Calculated properties

Ni3Pt12Al [P4/mmm] / r²SCAN / net spin moment: 0.0 μ_B/atom
tetragonal Hf2PdCu3 [P4mm] / r²SCAN / net spin moment: 0.0 μ_B/atom
Cu2ZnSiTe2S2 [C2] / HSE / net spin moment: 0.0 μ_B/atom
monoclinic NbV3O8 [Cm] / HSE / net spin moment: 0.0 μ_B/atom
monoclinic Na3Cu(AsO4)(CO3) [P21/m] / r2SCAN+U / net spin moment: 0.0 μ_B/atom
tetragonal Cs2MnBr4 [I4/mmm] / PBEsol+SOC (remark: not the ground state) / net spin moment: 0.7 μ_B/atom
Ge2MnSe4 [R-3m], at 1 GPa / rVV10 / net spin moment: 0.4 μ_B/atom
GdNi [Cmcm] / r²SCAN / net spin moment: 3.7 μ_B/atom; vs measured: saturation moment per atom = 3.7 μB (bulk magnetization)
CsYI4 [C2/c] / r2SCAN+rVV10 / net spin moment: 0.0 μ_B/atom
half-Heusler TiNiSn / r²SCAN / net spin moment: 0.0 μ_B/atom
monoclinic Zr3Fe2Pd2As4 [Pm] / r²SCAN / net spin moment: 0.4 μ_B/atom
orthorhombic CdVO3 [Pnma] / r2SCAN+U / net spin moment: 0.2 μ_B/atom; vs measured: net moment = 0.2 μB/atom (roughly, at 2 K, by SQUID magnetometry, on a polycrystal)
CuCrTeO6 [Pnn2] / r2SCAN+U / net spin moment: 0.1 μ_B/atom
RbCoNpS3 [P21/m] / r2SCAN+rVV10 / net spin moment: 0.0 μ_B/atom
CsCl-type EuTe / r2SCAN+rVV10 / net spin moment: 3.5 μ_B/atom
Hf2GaC [P63/mmc] / r²SCAN / net spin moment: 0.0 μ_B/atom
orthorhombic Sc4ZrN2 [Imm2] / r²SCAN / net spin moment: 0.2 μ_B/atom
tetragonal YbMn4Al8 [I4/mmm] / r²SCAN / net spin moment: 0.0 μ_B/atom
rhombohedral Ba3Yb4O9 [R3] / r²SCAN / net spin moment: 0.2 μ_B/atom
A15 V3Ga [Pm-3n], spins ferromagnetic / DFT-LDA (remark: doubtful) / net spin moment: 0.0 μ_B/atom
rhombohedral Mn2Fe3W(PO4)6 [R3] / r2SCAN+U / net spin moment: 0.1 μ_B/atom
orthorhombic LaFeO3 [Imma] / r2SCAN+U / net spin moment: 0.0 μ_B/atom; vs measured: LaFeO3 (orthorhombic perovskite, Pnma): saturation moment per atom = 0.0088 μB (single crystal, in a saturating field, weak ferromagnetic moment of canted antiferromagnet, bulk)
tetragonal InBi3 [P4/nmm] / r2SCAN+rVV10 / net spin moment: 0.0 μ_B/atom
orthorhombic ZrRhSi [Pnma] / r²SCAN / net spin moment: 0.0 μ_B/atom